As measured, Cr2As (tetragonal, P4/nmm, Z = 2) is found to have a volume of the unit cell of 83.25 Å³.

PtSb (NiAs type, P63/mmc, 4 atoms per cell, 298 K) was studied experimentally, and its volume of the unit cell equals 80.81 Å³.

As measured, LaOs4P12 (Im-3, Z = 2) is found to have a volume of the unit cell of 527.9 Å³.

CdTe (sphalerite, F-43m, Z = 4, 298 K) was studied experimentally, and its volume of the unit cell equals 271.7 Å³.

As measured, CoTe2 (CdI2 type, P-3m1, Z = 1, high-temperature form) is found to have a volume of the unit cell of 67.42 Å³.

YAsO4 (I41/amd, 24 atoms per cell, diffraction) was studied experimentally, and its volume of the unit cell equals 297.6 Å³.

Gd2Zr2O7 (pyrochlore, Fd-3m, 88 atoms per cell) was studied experimentally, and its volume of the unit cell equals 1165 Å³.

As measured, As2S2F3 (Pbcm, Z = 8, diffraction) is found to have a volume of the unit cell of 1118 Å³.

Cs2NaFeCl6 (Fm-3m, 40 atoms per cell, 300 K, diffraction) was studied experimentally, and its volume of the unit cell equals 1106 Å³.

Cu2ZnSnS4 (I-4, Z = 2, powder, stoichiometric, cooled at 1 K/h) was studied experimentally, and its volume of the unit cell equals 318.7 Å³.

As measured, Co2MnGe (Fm-3m, 16 atoms per cell, polycrystal, X-ray diffraction) is found to have a volume of the unit cell of 190.1 Å³.

As measured, Ta4AlC3 (MAX phase, P63/mmc, Z = 2) is found to have a volume of the unit cell of 194.7 Å³.